TlF [Fm-3m] by optB86b-vdW → cell volume per atom 22 Å^3/atom [experiment: TlF (Pma2): volume = 20.52 Å³/atom (diffraction)]
K2ZrSe3 [C2/c] by DFT (PBE) → cell volume per atom 33 Å^3/atom
NaInSe2 [R-3m] by r²SCAN+rVV10 → cell volume per atom 24 Å^3/atom [experiment: volume = 23.79 Å³/atom (diffraction)]
KYZnTe3 [Cmcm] by r²SCAN+rVV10 → cell volume per atom 32 Å^3/atom
ordered Mg0.5Cd0.5S [P3m1] by PET-OMAD-S (machine-learned potential) → cell volume per atom 24 Å^3/atom
Ti3Nb2Si3C [P63/mcm] by r2SCAN meta-GGA → cell volume per atom 14 Å^3/atom
ordered Ga0.25Al0.75As [R3m] by PET-OMAD-S (machine-learned potential) → cell volume per atom 23 Å^3/atom
B2 InPd by r2SCAN meta-GGA → cell volume per atom 17 Å^3/atom
SbSeOF7 [P1] by r²SCAN+D4 → cell volume per atom 15 Å^3/atom
Zr2TiPt [P42/mmc] by r2SCAN meta-GGA → cell volume per atom 19 Å^3/atom
HfS2 [I41/amd] by r²SCAN+rVV10 → cell volume per atom 23 Å^3/atom
Hf2TaC2N [P3m1] by r2SCAN meta-GGA → cell volume per atom 12 Å^3/atom
Na2PtS2 [Immm] by r2SCAN meta-GGA → cell volume per atom 20 Å^3/atom
GaBPSb [P3m1], +1.5% equibiaxial strain in (0001) by MACE-MPA-0+D3(BJ) (machine-learned potential) → cell volume per atom 20 Å^3/atom
wurtzite AlN, under 1.5 GPa pressure by DFT (PBE) → cell volume per atom 11 Å^3/atom [experiment: AlN (P63mc) at ambient pressure: volume = 10.43 Å³/atom (diffraction)]
w-BN [P63mc], +1.6% equibiaxial strain in (11-20) by DFT (PBEsol) → cell volume per atom 6 Å^3/atom [experiment: unstrained BN (F-43m): volume = 5.91 Å³/atom (diffraction)]
zircon (ZrSiO4) by DFT-LDA → cell volume per atom 11 Å^3/atom [experiment: volume = 10.94 Å³/atom (diffraction)]
CaAgI3 [R-3m] by r²SCAN+rVV10 → cell volume per atom 37 Å^3/atom
NaSbF6 [Fm-3m], under uniaxial strain of +1.5% in the [111] direction by TPSS → cell volume per atom 19 Å^3/atom [experiment: unstrained NaSbF6 (Fm-3m): volume = 17.13 Å³/atom (diffraction)]
NaBe2As2 [Pnma] by r²SCAN+rVV10 → cell volume per atom 17 Å^3/atom
NaCl-type ScSb by DFT (PBEsol) → cell volume per atom 24 Å^3/atom [experiment: volume = 25.14 Å³/atom (diffraction)]
Zn3WO6 [R3] by HSE06 hybrid DFT → cell volume per atom 11 Å^3/atom
LiScZn4 [Pmmm] by r²SCAN+rVV10 → cell volume per atom 16 Å^3/atom
Li [Im-3m] by DFT (PBE) → cell volume per atom 20 Å^3/atom [experiment: volume = 21.61 Å³/atom (293 K, diffraction)]
MnBrCl [Pmm2] by r²SCAN+rVV10 → cell volume per atom 28 Å^3/atom
β-LiAlO2 by DFT (PBE) → cell volume per atom 10 Å^3/atom [experiment: LiAlO2 (P41212): volume = 10.43 Å³/atom (345 K, diffraction)]
SrZn2As2 [P-3m1] by HSE06 hybrid DFT → cell volume per atom 23 Å^3/atom
B2 LuIr by DFT (PBEsol) → cell volume per atom 18 Å^3/atom [experiment: volume = 18.50 Å³/atom (diffraction)]
Lu3IrSiTe2 [R3m] by r2SCAN meta-GGA → cell volume per atom 24 Å^3/atom
Ba2RhO4 [I4/mmm] by r2SCAN meta-GGA → cell volume per atom 15 Å^3/atom
HfTa3C4 [Pm-3m] by PET-OMAD-S (machine-learned potential) → cell volume per atom 11 Å^3/atom
WC-type MoP by SevenNet-0 (machine-learned potential) → cell volume per atom 15 Å^3/atom [experiment: volume = 14.35 Å³/atom (diffraction)]